DFT results

Within PBEsol+DMFT, V5Pt (Cmmm) (on the lattice of V5Ni) is found to have a Sommerfeld parameter γ of 14.502 mJ/(mol K²). tetragonal Mo1 Nb1 Ta4 (No. 123) was studied in PBEsol+DMFT, where its Sommerfeld parameter γ equals 16.812 mJ/(mol K²). NaTc2O2Cl6 (Immm) was studied in r2SCAN+rVV10, where its energy above the convex hull equals 44 meV per atom, its cohesive energy Ec equals 3.90 eV atom⁻¹, its N(EF) equals 0.23 per eV per atom, its bare electronic specific heat coefficient γ equals 6.1 mJ/(mol K²) and its ρ_calc equals 3.59 g/cc. Within r2SCAN+rVV10, monoclinic S3 Sb4 Se3 (No. 11) is found to have a S_vib(50 K) of 65 J/(mol K), a S_vib(100 K) of 160 J/(mol K), a S_vib(200 K) of 301 J/(mol K), a S_vib(298 K) of 394 J/(mol K), a S_vib(600 K) of 563 J/(mol K) and a S_vib(1000 K) of 690 J/(mol K). AuAl₂ co-doped with Pt (1 of 7 Au sites) and Sn (7 of 14 Al sites) was studied in r²SCAN (remark: it fails the test of stability), where its ΔV/V on formation from the elements equals 5.48 %, its energy of formation ΔEf equals -0.329 eV/atom and its reaction energy for formation from competing phases equals 0.070 eV/atom. MgAl2B6 (P6/mmm) was studied in r²SCAN, where its energy above the convex hull equals 7 meV per atom, its cohesive energy Ec equals 5.25 eV atom⁻¹, its N(EF) equals 0.09 per eV per atom, its bare electronic specific heat coefficient γ equals 1.89 mJ/(mol K²) and its ρ_calc equals 3.04 g/cc. La4Ir3Ga (Pmm2) was studied in r²SCAN, where its energy above the convex hull equals 47 meV per atom, its cohesive energy Ec equals 5.74 eV atom⁻¹, its N(EF) equals 0.51 per eV per atom, its bare electronic specific heat coefficient γ equals 9.68 mJ/(mol K²), its ρ_calc equals 10 g/cc and its formation enthalpy with spin-orbit coupling equals -0.729 eV atom⁻¹. Within PBEsol+DMFT, cubic Cu1 Ni1 Se8 Zn4 (No. 216) is found to have a Sommerfeld parameter γ of 27.40 mJ/(mol K²). Within r2SCAN+rVV10, tetragonal K1 Po2 Tl1 (No. 140) is found to have an energy above the convex hull of 41 meV per atom, a cohesive energy Ec of 2.57 eV atom⁻¹, a N(EF) of 0.04 per eV per atom, a bare electronic specific heat coefficient γ of 0.40 mJ/(mol K²), a ρ_calc of 7.56 g/cc and a formation enthalpy with spin-orbit coupling of -0.504 eV atom⁻¹. Within r²SCAN, beta-hafnium molybdate (HfMo2O8) (No. 15) is found to have a 300 K volume of 13.03 Å3/atom, a density at room temperature of 5.77 g/cc, a bulk modulus without zero-point or thermal effects of 99 GPa, a bulk modulus K at T = 0 K of 96 GPa, a bulk modulus K at room temperature of 95 GPa and an isobaric heat capacity at room temperature of 200 J/(mol K). orthorhombic Al3 Ni1 Zr1 (No. 62) was studied in r²SCAN, where its energy above the convex hull equals 44 meV per atom, its cohesive energy Ec equals 4.83 eV atom⁻¹, its N(EF) equals 0.41 per eV per atom, its bare electronic specific heat coefficient γ equals 4.85 mJ/(mol K²) and its ρ_calc equals 4.84 g/cc. Within r²SCAN, tetragonal O1 Sn2 Ti6 (No. 139) is found to have an energy above the convex hull of 63 meV per atom, a cohesive energy Ec of 5.04 eV atom⁻¹, a N(EF) of 0.70 per eV per atom, a bare electronic specific heat coefficient γ of 14.94 mJ/(mol K²), a ρ_calc of 6.16 g/cc and a formation enthalpy with spin-orbit coupling of -0.880 eV atom⁻¹. Within r²SCAN, AgAuF4 (Fddd) is found to have a S_vib(50 K) of 32.4 J/(mol K), a S_vib(100 K) of 76.2 J/(mol K), a S_vib(200 K) of 144.6 J/(mol K), a S_vib(298 K) of 193.8 J/(mol K), a S_vib(600 K) of 290.4 J/(mol K) and a S_vib(1000 K) of 365.4 J/(mol K). In the lab, RbCl (Fm-3m) shows a linear thermal expansion coefficient of 38.13 10⁻⁶/K (powder, 293 to 463 K, X-ray diffraction), a linear thermal expansion coefficient of 36 10⁻⁶/K (293 K) and a heat capacity of 52.4 J/(mol K) (298.15 K, evaluated compilation). In the lab, RbCl (NaCl structure, Fm-3m) shows a Grüneisen parameter of 1.57 (298 K, thermodynamic). In the lab, RbCl (NaCl type, Fm-3m) shows a linear thermal expansion coefficient of 36 10⁻⁶/K. RbCl (R3m) was studied in r²SCAN, where its lowest zone-center optical phonon frequency (negative if imaginary) equals 62.28 cm-1, its linear CTE α_avg (300 K) equals 34.29 10⁻⁶/K, its in-plane (⊥ c) coefficient of linear thermal expansion at room temperature equals 34.44 10⁻⁶/K, its c-axis coefficient of thermal expansion (CTE) at room temperature equals 33.99 10⁻⁶/K, its Grüneisen parameter at room temperature equals 1.502 and its Cp (300 K) equals 51.22 J/(mol K). Experimentally, TiC (Fm-3m) has a Sommerfeld coefficient of 0.51 mJ/(mol K²) (B1 (NaCl type)). rock-salt titanium carbide (TiC) was studied in r2SCAN+DMFT at 600 K with a fixed double counting, where its proportion of states on the magnetic ions at the poorer edge of the DMFT band gap, defined as 0 if the gap is absent or set by a broad band equals 0.00 % and its electronic heat capacity coefficient by DMFT equals 0.570 mJ/(mol K²). Within PBEsol+DMFT, trigonal Co3 Ge1 Ni2 (No. 164) is found to have a Sommerfeld parameter γ of 61.32 mJ/(mol K²). Within r²SCAN, MgNbB4 (Immm) is found to have an energy above the convex hull of 11 meV per atom, a cohesive energy Ec of 6.00 eV atom⁻¹, a N(EF) of 0.19 per eV per atom, a bare electronic specific heat coefficient γ of 2.64 mJ/(mol K²) and a ρ_calc of 4.80 g/cc. Within r²SCAN, cubic F2 Hg3 S2 (No. 199) is found to have a molar heat capacity at constant volume at 50 K of 78.4 J/(mol K), a molar heat capacity at constant volume at 100 K of 119.7 J/(mol K), a molar heat capacity at constant volume at 200 K of 153.3 J/(mol K), a molar heat capacity at constant volume at 298 K of 163.8 J/(mol K), a molar heat capacity at constant volume at 600 K of 171.5 J/(mol K) and a molar heat capacity at constant volume at 1000 K of 173.6 J/(mol K). Within PBEsol+DMFT, Ba2PtNiSb2 (P-6m2) is found to have a Sommerfeld parameter γ of 39.420 mJ/(mol K²). Hf2RhAl3 (R-3m) was studied in PBEsol+DMFT, where its Sommerfeld parameter γ equals 11.694 mJ/(mol K²). rhombohedral Ge2 Nb3 Ti3 (No. 155) was studied in r²SCAN, where its energy above the convex hull equals 95 meV per atom, its cohesive energy Ec equals 5.53 eV atom⁻¹, its N(EF) equals 1.17 per eV per atom, its bare electronic specific heat coefficient γ equals 22.00 mJ/(mol K²) and its ρ_calc equals 7.13 g/cc. Within PBEsol+DMFT, tetragonal Co2 Pd1 Sc3 (No. 123) is found to have a Sommerfeld parameter γ of 17.754 mJ/(mol K²). orthorhombic Ag2 Ba8 In3 (No. 65) was studied in r²SCAN, where its energy above the convex hull equals 77 meV per atom, its cohesive energy Ec equals 2.56 eV atom⁻¹, its N(EF) equals 0.90 per eV per atom, its bare electronic specific heat coefficient γ equals 27.4 mJ/(mol K²) and its ρ_calc equals 4.73 g/cc. Within r2SCAN+rVV10, amorphous Al42Te58 oxide (remark: a learned potential made the glass) is found to have a S_vib(300 K) of 2.43 k_B per atom and a zero-point energy (ZPE) of 72.9 meV per atom.